| Crystal | Symmetry | Case | Theory | Remark | Result | measured |
|---|---|---|---|---|---|---|
| GeSbSe | Pnna | - | TASK | - | calculated energy difference ΔEg between the smallest direct and fundamental band gaps in TASK 0.03 eV | - |
| AuSbO3 | C2/m | - | GW (G0W0@HSE06) | - | quasiparticle weight at the valence band maximum 0.80; Z factor at the conduction band edge 0.82 | - |
| MnCuCaTe3 | P21/m | - | r2SCAN+rVV10 | - | product of resistivity and electron mean free path along the least favourable axis 117 ×10⁻¹⁶ Ω m²; spin polarization of the current 65 % | - |
| Hf2ScTe4 | C2/m | - | r2SCAN+rVV10 | - | CIE L* 63; a* -3; CIE b* -2; C* value in CIELAB color space 4 | - |
| rock-salt barium monoselenide | Fm-3m | - | HSE06+D3 | - | bulk elastic modulus 43 GPa | bulk modulus 43 GPa (high-pressure x-ray diffraction) |
| Sn2CuAs3 | Cc | positive charge carriers (holes) | r2SCAN + SOC | The undoped crystal's own electrons and holes change the coefficient by 10 μV/K or more up to 10¹⁹ per cm³ at 300 K, up to 10²⁰ at 600 K and up to 10²⁰ at 900 K, and the second set's often at heavier doping and lower temperature too. Those values, of which some even have their sign reversed, hang on the overlap, and on giving electrons and holes the same relaxation time. r2SCAN can close a real gap | S (900 K, doping 1e+18 cm⁻³) -65 μV K⁻¹; S (900 K, doping 1e+19 cm⁻³) -55 μV K⁻¹; S (900 K, doping 1e+20 cm⁻³) 49 μV K⁻¹; S (900 K, doping 1e+21 cm⁻³) 88 μV K⁻¹ | - |
| GaAgCoLa2 | P4/mmm | - | r2SCAN meta-GGA | - | closest Co–Ga contact distance 2.28 Å; closest La–Co contact distance 2.64 Å; closest La–Ag contact distance 3.48 Å | - |
| CuScOS | P4/nmm | (101) face, t_film = 9.9 Å | DFT (PBEsol) | - | mean NN distance 2.093 Å; film thickness measured between the outermost atomic centers 9.835 Å; smallest interatomic separation 1.979 Å | - |
| YSi2 | P6/mmm | +1% uniaxial strain along [0001] | DFT (PBEsol) | - | volume 19 A^3/atom | unstrained YSi2 (P6/mmm): volume 17.71 Å³/atom (diffraction) |
| ZnY4Se2S | P2/m | - | r2SCAN meta-GGA | - | elastic tensor component C46 21.6 GPa | - |
| IrTi3S8 | R-3m | - | r2SCAN+rVV10 | - | density of states at the Fermi level with spin-orbit coupling 0.57 per eV per atom; E_coh (SOC) 5.01 eV/atom | - |
| Na3BrCl2 | P-3m1 | - | r2SCAN meta-GGA | - | volume 23 A^3/atom | - |
| TiCoGeSi | Pmn21 | (100) surface, 5.7 Å film | PBEsol+DMFT | - | calculated band gap 0.0 eV | - |
| Be2Li2S3 | C2/c | - | r2SCAN meta-GGA | - | closest Be–S contact distance 2.07 Å; closest Li–S contact distance 2.37 Å | - |
| Y4Ir3Au | P4/mmm | - | DFT-LDA | doubtful | average DOS within approximately ±0.2 eV of the Fermi level 0.466 states/eV per atom | - |
| MnNi5 | P-62m | - | r2SCAN meta-GGA | - | rigidity modulus 80.5 GPa; tensile modulus 212 GPa; Poisson ratio 0.32; ρ_calc 8.78 g/cc; bulk modulus 194 GPa; universal elastic anisotropy (AU) 0.28 | - |
| Mo2CoS4 | C2/c | - | r2SCAN meta-GGA | - | hull distance 75 meV atom⁻¹; cohesive energy per atom 4.73 eV/atom; ρ_calc 5.59 g/cc | - |
| Al3RuHf | Pm-3m | - | r2SCAN meta-GGA | - | real part of the dielectric function at 633 nm 2.0; imaginary permittivity ε″ at 633 nm 21 | - |
| Sc3ThSb4 | Cmmm | - | r2SCAN+rVV10 | - | magnetization M 0.0 Bohr magnetons per atom | - |
| Sn2PtFeNb2 | Fdd2 | Tl dopant on a Sn site, 1/8 substitution | r2SCAN meta-GGA | doubtful | total magnetization of the cell 1 μB | - |
| SnSr2O2Se2 | C2/m | - | r2SCAN meta-GGA | - | elastic tensor component C46 6.2 GPa | - |
| F-43m InP(100) on I-42d CdGeAs2(100), fit 3 | - | - | r2SCAN+rVV10 with dielectric-dependent hybrid r2SCAN band edges | not checked against measurements | ΔEv (InP relative to CdGeAs2) -0.51 eV; ΔEc (InP relative to CdGeAs2) 0.57 eV | - |
| amorphous Y–Si–Sr–O (15.2 at.% Y, 14.4 at.% Si, 9.4 at.% Sr and 61 at.% O) | - | - | r2SCAN meta-GGA | a learned potential made the glass | energy of formation (E_form) -3.393 eV/atom | - |
| MnSr2Sb2 | Pnma | (010) face, SrSb termination above Mn, from the bulk band edges | HSE06 hybrid DFT | - | CBM depth below vacuum 2.7 eV | - |